Formula  Space group  System  experimental value  Functional  Remark  Result
Ca0.5Sr0.5SiO3  P-1  random mixed crystal  -  DFT-HSE06  -  computed energy band gap 6.33 eV
orthorhombic BaLu2O4  Pnma  -  -  DFT-r2SCAN  -  orientation-averaged linear expansion coefficient α(300 K) 9.1 ×10⁻⁶ K⁻¹; mean CLTE, 300 K to 1000 K 10.1 ×10⁻⁶ K⁻¹; direction-averaged linear thermal expansivity at room temperature from a full quasi-harmonic calculation 9.5 ×10⁻⁶ K⁻¹; thermodynamic Gruneisen parameter (300 K) 1.53; thermal pressure coefficient γ_V at room temperature 3.6 MPa/K; volumetric expansion from zero-point vibrations relative to the static lattice 0.57 % of volume
orthorhombic Ra2La4CuPtO10  Cmmm  -  -  r²SCAN shifted to the HSE06 gap  -  static index of refraction (electronic only) 2.11; ion-clamped dielectric constant 4.47; RI at 589 nm 2.16; long-wavelength Δn 0.031; birefringence (λ = 589 nm) 0.039; reciprocal dispersive power 30
Ba2MgGa2P4  C2/m  Li on Mg's site  -  DFT-HSE06  -  E(+1/-1) - E_VBM 0.60 eV; E_CBM - E(+1/-1) 0.31 eV
tetragonal BaLa2MgO5  I4/mcm  -  -  DFT-r2SCAN  -  net magnetic moment μ 0.00 μ_B/atom
orthorhombic ErSeI  Pmmn  (001) in-plane biaxial strain of +0.5%  -  rVV10  not the ground state  N(E) within ~0.2 eV of E_F 1.674 states/eV per atom; spin polarization around the Fermi energy -82.41 %; maximum local spin moment 2.764 μB; strain-induced change in total energy 0.491 meV per atom; average in-plane stress (tensile positive) 0.292 GPa
TaNi2Te3  -  Mn substituting for Ni (9-fold site) in a sheet, 1 in 12  -  DFT-PBEsol  doubtful: the result may have an error that comes from the set-up or the analysis  E_vac − E_F 4.52 eV
pyrochlore Yb2Ti2O7  -  -  volume 11.48 Å³/atom (293 K, diffraction)  DFT-r2SCAN  -  volume per atom 11.4 A^3/atom
WCr2Si6  C222  -  -  r²SCAN shifted to the HSE06 gap  -  refractive index n_a at 589 nm 6.53; refractive index n_b at 589 nm 6.98; refractive index n_c at 589 nm 5.18
orthorhombic BiSc2WO8  Cmmm  -  -  DFT-r2SCAN  -  partial DOS of Bi 6s states at E_F per eV and Bi atom 0.35; partial DOS of Bi 6p states at E_F per eV and Bi atom 0.018; partial DOS of Sc 3d states at E_F per eV and Sc atom 0.038; partial DOS of W 5d states at E_F per eV and W atom 0.18; partial DOS of O 2p states at E_F per eV and O atom 0.12
hexagonal Sr2PdCuSb2  P-6m2  -  -  r²SCAN+rVV10  -  magnitude of e²qQ/h at the Pd site 80.7 MHz; highest zero-field quadrupole resonance frequency of the Pd nuclei 24.2 MHz; zz component of the Cu electric-field-gradient tensor in its principal axis system 5.81 ×10²¹ V/m²; EFG asymmetry parameter η at the Cu site 0.00; magnitude of e²qQ/h at the Cu site 30.9 MHz; highest zero-field quadrupole resonance frequency of the Cu nuclei 15.5 MHz
baddeleyite (ZrO2)  -  -2.4% strain applied along the [010] axis  unstrained ZrO2 (P21/c): volume 11.88 Å³/atom (diffraction)  rigid-ion Morse (force field)  -  volume per atom 11.8 A^3/atom
tetragonal MgAl2GeN4  I-42m  -  -  DFT-r2SCAN  -  bulk modulus of elasticity 189 GPa
ScSiSe3  R-3  at 600 K  -  r²SCAN+rVV10  -  median group speed of heat-carrying modes in the direction of poorest heat conduction 1.5 km/s; median lifetime of the phonons responsible for heat conduction along the hardest heat-flow direction 26 ps
tetragonal DyScSb  P4/nmm  -  -  DFT-r2SCAN  -  average interband ε_2 from 800 to 2500 nm 18.5; ⟨σ_abs⟩/V over the 700–1350 nm band for a small sphere in H₂O 7.7 μm² per μm³; ⟨σ_abs⟩/V over the 400–700 nm band for a small sphere in H₂O 14.7 μm² per μm³
La2Ni2In  P4/mbm  -  -  DFT-r2SCAN  -  zz component of the La electric-field-gradient tensor in its principal axis system -3.40 ×10²¹ V/m²; EFG asymmetry parameter η at the La site 0.75; magnitude of e²qQ/h at the La site 16.9 MHz; highest zero-field quadrupole resonance frequency of the La nuclei 3.41 MHz; zz component of the Ni electric-field-gradient tensor in its principal axis system 6.07 ×10²¹ V/m²; EFG asymmetry parameter η at the Ni site 0.05
La2Pd4Ga3Sn  P-4m2  -  -  DFT-r2SCAN  -  La 5d orbital occupancy per atom 2.0; centroid of the occupied La 5d PDOS (E_F = 0) -2.46 eV; La 4f orbital occupancy per atom 0.2; centroid of the occupied La 4f PDOS (E_F = 0) -1.84 eV; Pd 4d orbital occupancy per atom 9.3; centroid of the occupied Pd 4d PDOS (E_F = 0) -3.45 eV
NbIrCo2  P4/mmm  -  -  PET-OMat-S (machine-learned potential)  -  lowest optical phonon frequency at Γ (imaginary shown as negative) 139.4 cm-1
rhombohedral Sc4Ir2Pt  R-3m  -  -  DFT-PBEsol  -  heat of formation -0.97 eV atom⁻¹
rhombohedral Ni2Fe3P6TeO24  R3  -  -  DFT-HSE06  -  magnitude of the largest Fe magnetic moment within atomic spheres 4.06 μB; magnitude of the largest Ni magnetic moment within atomic spheres 1.77 μB; magnitude of the largest O magnetic moment within atomic spheres 0.14 μB; magnitude of the largest Te magnetic moment within atomic spheres 0.13 μB
tetragonal Ag3PO4(110) surface  I-42m  half a layer of Ag termination above O  -  DFT-r2SCAN  -  outward displacement of the outermost Ag atoms relative to the slab centre -0.75 Å
tetragonal MgMnPdPt  I-4m2  -  -  DFT-r2SCAN  -  NN Mg–Pd separation 2.72 Å; NN Mg–Pt separation 2.72 Å; NN Mn–Pd separation 2.72 Å
tetragonal HfCo2Ir  P4/mmm  -  -  DFT-r2SCAN  -  net magnetic moment μ 0.00 μ_B/atom
monoclinic BiSb2GaTe6  Cm  isolated sheet, 3 ML  -  r²SCAN+D3(BJ)-ATM  -  energy of cleavage 0.27 J/m²
high-pressure orthorhombic FeP4(110) surface  -  slab thickness = 8.9 Å  -  DFT (LDA)  -  surface electron affinity (EA) 4.97 eV
2H-BaNiO3  P63/mmc  F on O's site  -  r²SCAN with HSE06 band edges  further charges may be stable  ZPL for capture of a valence-band hole (initial charge state 0) 1.78 eV; lattice reorganization energy λ (h⁺ capture, initial q = 0) 0.88 eV; mean phonon energy E_ph for capture of a hole by the 0 charge state 44 meV; lower bound on the electron–phonon coupling strength (Huang–Rhys S) for hole capture at defect charge 0 20.0; classical barrier ΔE_b for non-radiative hole capture in the 0 charge state 0.23 eV; PL peak position for radiative hole capture by the 0 charge state 0.90 eV
trigonal BiSbTe2  P3m1  -  -  r²SCAN+rVV10  -  percentage of solar radiation absorbed by an opaque slab 42 %; luminous transmittance of a 10 nm thick film 8 %; width of the hyperbolic region 0.00 eV; absorptive part ε_2 of the interband dielectric function averaged from 800 to 2500 nm 11
Ba2SrZn3F12  R-3m  -  -  DFT-r2SCAN  -  computed energy band gap 5.31 eV
hexagonal Ca2Zn2GeSi  P-6m2  -  -  DFT-r2SCAN  -  plasma frequency 1.37 eV; root mean square (RMS) electron velocity on the Fermi surface 3.49 ×10⁵ m/s; ρ_0λ product 114 ×10⁻¹⁶ Ω m²; plasma frequency along the direction where it is lowest 1.08 eV; largest intraband plasma frequency 1.50 eV; figure of merit ρλ along the optimal transport axis 114 ×10⁻¹⁶ Ω m²
MnP-type RhAs  -  -  volume 15.09 Å³/atom (diffraction)  DFT-HSE06  -  volume per atom 15.3 A^3/atom
monoclinic C6H16Br4N2Pb  P21/c  -  -  r²SCAN+rVV10 shifted to the HSE06 gap  -  photon energy hν at the 1 per micron onset of direct absorption 3.31 eV; computed excess of the optical onset over the energy gap 0.00 eV; photon energy hν at the 10 per micron onset of direct absorption 4.12 eV; absorption coefficient at 589 nm from direct transitions 0.00 per μm; maximum theoretical PV efficiency for a 0.5-micrometer-thick absorber (direct absorption only) 2.1 %
orthorhombic MgIn2GeN4  Pmm2  -  -  DFT-PBEsol  -  computed energy band gap 0.00 eV